Computed values

[r2SCAN with independent particles and HSE06's gap, where absorption reaches 1 per μm] Rb3BN2 [R-3c], gap: HSE06, wavelength: 589, thickness: 500: photon energy at which the absorption coefficient reaches 1 μm⁻¹ = 3.58 eV
[r2SCAN+D4] C4H2O2SCl2 [C2/c]: volume per atom = 15.0 Å³/atom [experimental value: volume 15.96 Å³/atom (296 K, diffraction)]
[r2SCAN, at 0 K, by one route] NaBiTi2O6 [Amm2]: spontaneous electric polarisation (P_s) = 92.0 μC/cm² [experimental value: Bi0.5Na0.5TiO3 (alloy, rhombohedral perovskite, R3c): spontaneous polarisation 40 μC/cm² (298 K, approximate)]
[r2SCAN+rVV10] TiGeSb [P4/nmm]: ρ = 7.20 g/cm^3, energy above the lowest-energy combination of other phases = -23 meV/atom, E_coh per atom = 4.41 eV/atom, total density of states (TDOS) at E_F = 0.40 per eV per atom
[r2SCAN+rVV10] VCl2 [Pnnm]: maximum altermagnetic spin splitting = 0.05 eV, avg. altermagnetic splitting ΔE_avg = 0.009 eV, energy gain of the most stable altermagnetic configuration over the lowest non-altermagnetic one = 0.0 meV per magnetic atom
[DFT-LDA] orthorhombic SiS2 [Ibam], uniaxial strain ∥ [100]: +3.6%: volume per atom = 22.7 Å³/atom [experimental value: unstrained SiS2 (Ibam): volume 24.65 Å³/atom (diffraction)]
[VASP (PBE, half hole)] HO–Si(O)–Si–CCH dimers at −0.5% strain: 2p core-level shift (CLS) of the left silicon atom = 1.12 eV, right-atom Si 2p core level shift = 0.35 eV
[HSE06 hybrid DFT] γ-MnS [P6_3mc]: theoretical band-gap energy = 3.88 eV
[DFT (PBE)] α-LiAlO2 [R-3m], +0.8% isotropic strain within the (11-20) plane (remark: doubtful): direction-averaged hole mass m_h (harmonic mean) = 1.721 m₀
[r2SCAN meta-GGA] LiCu3HfS4 [P-43m]: ρ = 4.83 g/cm^3, energy above the lowest-energy combination of other phases = 50 meV/atom, E_coh per atom = 4.44 eV/atom
[DFT (PBEsol)] cubic ZnTe: second-order elastic constant C44 = 32.29 GPa, Poisson's ratio (Hill) = 0.299, polycrystalline longitudinal elastic wave velocity v_l = 3.829 km s⁻¹, aggregate shear-wave velocity V_S = 2.050 km s⁻¹, Debye temperature derived from elastic moduli = 224.8 K [experimental value: C44 31.15 GPa (cubic, single crystal, 298 K, constant E), Poisson's ratio 0.31, longitudinal speed of sound 3.8 km/s (298 K), Debye temperature 215 K (zinc blende, effective value from Lamb-Mössbauer factor, 67Zn Mössbauer recoil-free fraction)]
[DFT (PBEsol)] CdHgZnTe3 [P3m1] (remark: without LO-TO splitting): highest optical phonon frequency at Γ = 178 1/cm